Computed values

MgCaSrF6 (P-31c, no. 163); r2SCAN; electron density of states mass 0.57 m_e; effective density of conduction states at 300 K 1.1e+19 per cm³; distance to the next conduction band 1.43 eV; hole mass 18 m_e; hole density of states mass 32 m_e; effective density of valence states at 300 K 4.5e+21 per cm³
IrPrBr (P-3m1, no. 164); r²SCAN+rVV10; exfoliation energy 13.26 meV/Å²
Fm-3m LaSb(100) on P21/c HfO2(11-1); r²SCAN+rVV10; shortest distance across 2.32 Å; interface dipole -0.01 eV
ZnAu14Mn (Amm2, no. 38); r2SCAN; nearest neighbours (Au–Zn) 2.78 Å; nearest neighbours (Mn–Au) 2.79 Å; nearest neighbours (Au–Au) 2.85 Å
CuPt2Ti (I4/mmm, no. 139); r2SCAN (remark: metallic, and in good metals electrons carry most of the heat); electronic thermal conductivity by Wiedemann Franz at 300 K 74 W/(m K); bulk over shear modulus 2.40; longitudinal sound speed 4.92 km/s; transverse sound speed 2.54 km/s; mean sound speed 2.85 km/s; Debye temperature 350 K; minimum lattice thermal conductivity 0.95 W/(m K)
Ti5O2 (C2/c); r2SCAN; permittivity at 633 nm (ε1) 5.1; permittivity at 633 nm (ε2) 23
amorphous La-Zr-O-N (cation ratio La:Zr = 60:40, N/(N+O) = 0.1); r²SCAN+rVV10 (remark: a learned potential made the glass; this method failed its lab check; its conductivities tend to be low); Allen-Feldman thermal conductivity (600 K) 0.872 W/(m K)
LiAg2SbTe4 (I-42m, no. 121); PET-OMAD-S (machine-learned potential); lowest optical phonon at the zone centre (negative if imaginary) 35.88 cm⁻¹
Au6Ba12N (R-3, no. 148); r2SCAN; mean Bader charge (Ba) 1.05 e; mean Bader charge (Au) -1.78 e; mean Bader charge (N) -1.89 e
KSi2P3 (C2/c, no. 15); revPBE; lattice constant a 10.289 Å; lattice constant b 10.288 Å; lattice constant c 21.703 Å; cell angle β 96.80 degrees
Zn3HgS3Te (R3m, no. 160); HSE06; calculated band gap 0.00 eV
clinopyroxene NaGe2VO6; r²SCAN+U shifted to the HSE06 gap; refractive index at long wavelengths 1.81; electronic permittivity 3.27; refractive index at 589 nm 1.84; birefringence at long wavelengths 0.075; birefringence at 589 nm 0.084; Abbe number 40
Y8Zr (I4/mmm); r2SCAN; density 4.62 g/cm³
PaFe2Tl3O6 (P-3m1, no. 164); r²SCAN+U shifted to the HSE06 gap; refractive index at 589 nm (across c) 2.37; refractive index at 589 nm (along c) 3.09
NbTa2O7F (Cmmm, no. 65), p-type conduction; HSE06 + SOC; Seebeck coefficient at 300 K (doping 1e+18 per cm³) 666 μV/K; Seebeck coefficient at 300 K (doping 1e+19 per cm³) 468 μV/K; Seebeck coefficient at 300 K (doping 1e+20 per cm³) 278 μV/K; Seebeck coefficient at 300 K (doping 1e+21 per cm³) 107 μV/K
film of I4/mmm NbPd3(112) on Pnma LaFeO3(110); r²SCAN+rVV10; shortest distance across 1.88 Å; interface dipole 1.13 eV
CuGe (Immm, no. 71), in the CuSi lattice; BEEF-vdW; density of states within about 0.2 eV of the Fermi level 0.282 states/eV per atom; mean Fermi velocity 8.515 10⁵ m/s
alpha-MgH2 (P42/mnm), (100) surface, ending in H over Mg, from the bulk band edges; r2SCAN; surface ionization energy 6.95 eV
Sr3InN3 (P63/m); r2SCAN; highest polar longitudinal frequency 569 cm-1
TiRh4 (I4/mmm), on the lattice of CrRh4; HSE06; lowest optical phonon at the zone centre (negative if imaginary) 67.66 cm⁻¹
titanium(IV) oxide (P42/n, no. 86), (0 0 1) surface plane; r2SCAN; surface ionization energy 7.99 eV [observed: TiO2 (P42/mnm): surface ionisation energy = 7.57 eV (single crystal, (001) face, UPS work function plus XPS valence-band edge)]
Ru3ZrHf2 (P-3m1, no. 164); r2SCAN; plasma frequency 3.97 eV; rms Fermi velocity 7.33 ×10⁵ m/s; resistivity times mean free path 23.9 ×10⁻¹⁶ Ω m²; lowest plasma frequency 3.84 eV; highest plasma frequency 4.03 eV; resistivity times mean free path along best axis 23.3 ×10⁻¹⁶ Ω m²
Cu2PuO2(PO4)2 (C2/m); r2SCAN; energy above hull 0.0 meV/atom; cohesive energy 5.17 eV/atom; density 5.02 g/cm³; formation energy with spin-orbit coupling -2.109 eV/atom
CuScY (P4/nmm, no. 129), Cu_Sc^× center, supercell of 24 atoms; PBEsol; density of states within about 0.4 eV of the Fermi level 1.102 states/eV per atom